In experiments on Lu7Pd2Te2 (Imm2), the volume is 25.34 Å³/atom (diffraction). Lu₇Pd₂Te₂ in #44 was studied in DFT (r2SCAN), where its mean atomic volume equals 25.4 Å³/atom.

Th3RuPt2Al3 in P-62m was studied in DFT (r2SCAN), where its mean atomic volume equals 21.1 Å³/atom.

Mg₃Zr₂F₁₄ in #12 was studied in DFT (r2SCAN), where its mean atomic volume equals 17.5 Å³/atom.

CdZn₂S₂Te in #156 was studied in DFT-PBEsol, where its mean atomic volume equals 23.9 Å³/atom.

calcium borohydride in #115 was studied in DFT (r2SCAN), where its mean atomic volume equals 9.0 Å³/atom.

Within DFT-PBE, La₂Cu₂Cd in #127 is found to have a mean atomic volume of 24.5 Å³/atom.

In the lab, LaRe2Si2 (Imma) shows a volume of 18.08 Å³/atom (diffraction). LaRe₂Si₂ in #74 was studied in DFT (r2SCAN), where its mean atomic volume equals 18.5 Å³/atom.

Within DFT (r2SCAN), CuAl₂Ge₂As₅ in #44 is found to have a mean atomic volume of 22.4 Å³/atom.

In the lab, K4Ge(P2S6)2 (C2/c) shows a volume of 25.91 Å³/atom (293 K, diffraction). K₄Ge(P₂S₆)₂ in #15 was studied in r2SCAN+rVV10, where its mean atomic volume equals 25.3 Å³/atom.

Experiment gives unstrained SnCu (P63/mmc) a volume of 19.33 Å³/atom (diffraction). Within DFT-PBE, NiAs-type SnCu (-1.2% biaxial strain in the (0001) plane) is found to have a mean atomic volume of 19.5 Å³/atom.

Experiment gives Cd (P63/mmc) a volume of 21.59 Å³/atom (diffraction). hcp cadmium metal was studied in DFT (r2SCAN), where its mean atomic volume equals 21.8 Å³/atom.

When unstrained MgAl2C2 (P-3m1) is measured, the volume is 11.49 Å³/atom (298 K, diffraction). T2-MgAl2C2 in P-3m1 (+1.6% biaxial strain in the (11-20) plane) was studied in DFT-PBEsol, where its mean atomic volume equals 11.7 Å³/atom.

Within r2SCAN+rVV10, TlCuHfTe3 in Cmcm is found to have a mean atomic volume of 27.7 Å³/atom.

CaHgO₂ in #166 was studied in DFT (LDA), where its mean atomic volume equals 16.2 Å³/atom.

Within PET-OMat-S (machine-learned potential), Zr3WN4 in Pm-3m is found to have a mean atomic volume of 11.6 Å³/atom.

Within DFT-PBEsol, Ti₂Te in #12 is found to have a mean atomic volume of 19.7 Å³/atom.

Within DFT (r2SCAN), Ca2PtTe in Fm-3m is found to have a mean atomic volume of 25.0 Å³/atom.

Experiment gives RuAl (Pm-3m) a volume of 13.39 Å³/atom (diffraction). B2 RuAl in Pm-3m was studied in DFT (r2SCAN), where its mean atomic volume equals 13.3 Å³/atom.

Within DFT (r2SCAN), BaCu₃P₃ in #223 is found to have a mean atomic volume of 18.9 Å³/atom.

Within DFT (r2SCAN), HfTaCN in #123 is found to have a mean atomic volume of 11.4 Å³/atom.

When Mo (Im-3m) is measured, the volume is 15.57 Å³/atom (diffraction). body-centered cubic molybdenum was studied in PW91, where its mean atomic volume equals 15.9 Å³/atom.

Mn3Se4 in I-42m was studied in DFT (r2SCAN), where its mean atomic volume equals 25.2 Å³/atom.

Rb₂O₆IBr in #160 (+1.5% biaxial strain in the (10-10) plane) was studied in PET-OMat-S+D3(BJ) (machine-learned potential), where its mean atomic volume equals 19.0 Å³/atom.

CuMn2F6 in P2 was studied in r2SCAN+U, where its mean atomic volume equals 12.4 Å³/atom.

In the lab, NaMo6Se8 (R-3) shows a volume of 20.66 Å³/atom (300 K, diffraction). NaMo6Se8 in R-3 was studied in DFT-PBEsol, where its mean atomic volume equals 20.2 Å³/atom.

In the lab, NaPF6 (Fm-3m) shows a volume of 13.79 Å³/atom (diffraction). sodium hexafluorophosphate in #148 was studied in DFT (r2SCAN), where its mean atomic volume equals 12.6 Å³/atom.

Ti₂AlC MAX phase was studied in PET-OMat-S (machine-learned potential), where its mean atomic volume equals 14.0 Å³/atom.

Within GFN1-xTB (tight binding), HfV₄C₃ in #194 (at 5 GPa) (remark: doubtful: it relaxed to a cell whose proportions differ from the given one's by over 8%) is found to have a mean atomic volume of 10.5 Å³/atom.

Na₃ScCl₆ in #14 was studied in r2SCAN+rVV10, where its mean atomic volume equals 22.9 Å³/atom.

La₆Lu₃Ir in #194 was studied in DFT (r2SCAN), where its mean atomic volume equals 33.4 Å³/atom.

PZT 50/50 in #107 was studied in PET-OMat-S (machine-learned potential), where its mean atomic volume equals 14.1 Å³/atom.

Within r2SCAN+rVV10, Zn₂AlAsSe₂ in #44 is found to have a mean atomic volume of 22.5 Å³/atom.